First-principles data

Formula, Space group, Case, Functional, Remark, Result, experimental value
Sc2HfZn5, I4/mmm, -, r2SCAN meta-GGA, -, CIELAB lightness L* 78; CIE a* 1; b* 3; colour coordinate C* (CIELAB) 3, -
triclinic Co₅Ni₄Rh, P1, -, r2SCAN meta-GGA, -, "ωp 5.43 eV; vF,rms 3.67 ×10⁵ m/s; product of resistivity and mean free path 9.14 ×10⁻¹⁶ Ω m²; ωp,min 5.13 eV; largest intraband plasma frequency 5.68 eV; ρλ along the most favorable axis 7.85 ×10⁻¹⁶ Ω m²", -
tetragonal Ca₂Ni₄ZnSn₃, P-4m2, -, r2SCAN meta-GGA, -, magnitude of e²qQ/h at the Zn site 9.28 MHz; highest zero-field quadrupole resonance frequency of the Zn nuclei 2.78 MHz, -
rhombohedral ordered In₃Se₁.₅S₂.₅, R3m, "Pb(In) center (next to 4 S), on 1 of 12 sublattice sites", GGA-PBEsol, -, density of states within about 0.4 eV of the Fermi energy 0.281 states/eV per atom, -
rhombohedral CdInAsS, R3m, -, r²SCAN+rVV10, without LO-TO splitting, highest Γ-point phonon frequency 278 1/cm, -
"non-crystalline C:H (26 at.% H, 1.792 g/cm3)", -, -, r²SCAN+rVV10, a learned potential made the glass; this method failed its lab check; its conductivities tend to be low, harmonic (Allen-Feldman) thermal conductivity at 100 K 0.343 W/(m K); harmonic (Allen-Feldman) thermal conductivity at 150 K 0.563 W/(m K); harmonic (Allen-Feldman) thermal conductivity at 200 K 0.763 W/(m K); harmonic (Allen-Feldman) thermal conductivity at 250 K 0.935 W/(m K); harmonic (Allen-Feldman) thermal conductivity at 400 K 1.30 W/(m K); harmonic (Allen-Feldman) thermal conductivity at 500 K 1.44 W/(m K), -
TlI-type SnS, -, "(010) biaxial strain, ε = -2%", r2SCAN meta-GGA, -, mean atomic volume 24.0 A^3/atom, unstrained SnS (Pnma): volume 24.54 Å³/atom (diffraction)
Ca5LaTl6, Cmmm, -, r2SCAN meta-GGA, -, "ωp 4.75 eV; vF,rms 7.15 ×10⁵ m/s; product of resistivity and mean free path 16.4 ×10⁻¹⁶ Ω m²; ωp,min 3.92 eV; largest intraband plasma frequency 5.23 eV; ρλ along the most favorable axis 13.9 ×10⁻¹⁶ Ω m²", -